First-principles data

r2SCAN+rVV10 shifted to the HSE06 gap predicts that Cs2TmLuS4 in P-3m1 has a RI (long-wavelength limit) of 2.19, an electronic contribution to the dielectric constant of 4.79, a real refractive index (589 nm) of 2.28, a Δn (long-wavelength limit) of 0.042, a birefringence at a wavelength of 589 nm of 0.051 and an Abbe value of 17.
r2SCAN+rVV10 shifted to the HSE06 gap predicts that CaPTe3 in P21/c has a RI (long-wavelength limit) of 3.11, an electronic contribution to the dielectric constant of 9.70, a real refractive index (589 nm) of 4.16, a Δn (long-wavelength limit) of 0.172, a birefringence at a wavelength of 589 nm of 0.685 and a photon energy hν at the 1 per micron onset of direct absorption of 1.96 eV.
r2SCAN+rVV10 shifted to the HSE06 gap gives CsEuBr3 in Pnma a RI (long-wavelength limit) of 1.70, an electronic contribution to the dielectric constant of 2.90, a real refractive index (589 nm) of 1.74, a Δn (long-wavelength limit) of 0.007, a birefringence at a wavelength of 589 nm of 0.009 and an Abbe value of 25.
r2SCAN shifted to the HSE06 gap + spin-orbit coupling gives Pb4SeBr6 in Imm2 a RI (long-wavelength limit) of 2.58, an electronic contribution to the dielectric constant of 6.64, a real refractive index (589 nm) of 2.89, a Δn (long-wavelength limit) of 0.091, a birefringence at a wavelength of 589 nm of 0.094 and a photon energy hν at the 1 per micron onset of direct absorption of 2.31 eV.
r2SCAN+rVV10 shifted to the HSE06 gap predicts that Rb5O2Cl in I4/mcm has a RI (long-wavelength limit) of 1.78, an electronic contribution to the dielectric constant of 3.17, a real refractive index (589 nm) of 1.88, a Δn (long-wavelength limit) of 0.061, a birefringence at a wavelength of 589 nm of 0.072 and a photon energy hν at the 1 per micron onset of direct absorption of 2.52 eV.
r2SCAN+rVV10 shifted to the HSE06 gap predicts that C7H6Cl2N2O in P21/c has a RI (long-wavelength limit) of 1.77, an electronic contribution to the dielectric constant of 3.14, a real refractive index (589 nm) of 1.81, a Δn (long-wavelength limit) of 0.208, a birefringence at a wavelength of 589 nm of 0.233 and an Abbe value of 26.
r2SCAN+rVV10 shifted to the HSE06 gap gives Cs3LiCe2Se6 in C2/m a RI (long-wavelength limit) of 2.40, an electronic contribution to the dielectric constant of 5.74, a real refractive index (589 nm) of 2.99, a Δn (long-wavelength limit) of 0.172, a birefringence at a wavelength of 589 nm of 0.583 and a photon energy hν at the 1 per micron onset of direct absorption of 2.16 eV.
r2SCAN+rVV10 shifted to the HSE06 gap predicts that Bi4SnSe7 in P-3m1 has a RI (long-wavelength limit) of 4.30, an electronic contribution to the dielectric constant of 18.4, a real refractive index (589 nm) of 5.63, a Δn (long-wavelength limit) of 0.180, a birefringence at a wavelength of 589 nm of 0.940 and a photon energy hν at the 1 per micron onset of direct absorption of 1.13 eV.
When YF3 (Pnma) is measured, the refractive index is 1.46 (at 2500 nm) and the electronic permittivity is 2.289 (along a, 295 K, polarized infrared reflectance). r2SCAN shifted to the HSE06 gap predicts that YF3 (yttrium trifluoride) in P63/m has a RI (long-wavelength limit) of 1.52, an electronic contribution to the dielectric constant of 2.31, a real refractive index (589 nm) of 1.53, a Δn (long-wavelength limit) of 0.025, a birefringence at a wavelength of 589 nm of 0.026 and an Abbe value of 100.
r2SCAN+rVV10 shifted to the HSE06 gap predicts that Cs4HgAs2 in R-3m has a RI (long-wavelength limit) of 2.37, an electronic contribution to the dielectric constant of 5.62, a real refractive index (589 nm) of 3.02, a Δn (long-wavelength limit) of 0.513, a birefringence at a wavelength of 589 nm of 0.972 and a photon energy hν at the 1 per micron onset of direct absorption of 2.03 eV.
r2SCAN shifted to the HSE06 gap predicts that Zn2(BO3)Br in R-3c has a RI (long-wavelength limit) of 1.63, an electronic contribution to the dielectric constant of 2.64, a real refractive index (589 nm) of 1.65, a Δn (long-wavelength limit) of 0.104, a birefringence at a wavelength of 589 nm of 0.116 and an Abbe value of 39.
r2SCAN+rVV10 shifted to the HSE06 gap gives Cs2NaAlAs2 in Ibam a RI (long-wavelength limit) of 2.55, an electronic contribution to the dielectric constant of 6.51, a real refractive index (589 nm) of 2.90, a Δn (long-wavelength limit) of 0.118, a birefringence at a wavelength of 589 nm of 0.239 and a photon energy hν at the 1 per micron onset of direct absorption of 2.39 eV.
r2SCAN shifted to the HSE06 gap predicts that AgAs3O8 in C2/m has a RI (long-wavelength limit) of 1.86, an electronic contribution to the dielectric constant of 3.48, a real refractive index (589 nm) of 1.92, a Δn (long-wavelength limit) of 0.122, a birefringence at a wavelength of 589 nm of 0.161 and a photon energy hν at the 1 per micron onset of direct absorption of 2.67 eV.
r2SCAN shifted to the HSE06 gap predicts that Cm(HF)(BF4)2F in P21/m has a RI (long-wavelength limit) of 1.40, an electronic contribution to the dielectric constant of 1.97, a real refractive index (589 nm) of 1.41, a Δn (long-wavelength limit) of 0.008, a birefringence at a wavelength of 589 nm of 0.008 and an Abbe value of 130.
r2SCAN shifted to the HSE06 gap + spin-orbit coupling gives Bi2Se2IBr in P3m1 a RI (long-wavelength limit) of 3.29, an electronic contribution to the dielectric constant of 10.8, a real refractive index (589 nm) of 3.67, a Δn (long-wavelength limit) of 0.388, a birefringence at a wavelength of 589 nm of 0.226 and a photon energy hν at the 1 per micron onset of direct absorption of 0.94 eV.
r2SCAN+U shifted to the HSE06 gap gives K8Co3O8 in C2/m a RI (long-wavelength limit) of 1.70, an electronic contribution to the dielectric constant of 2.88, a real refractive index (589 nm) of 1.75, a Δn (long-wavelength limit) of 0.196, a birefringence at a wavelength of 589 nm of 0.234 and an Abbe value of 18.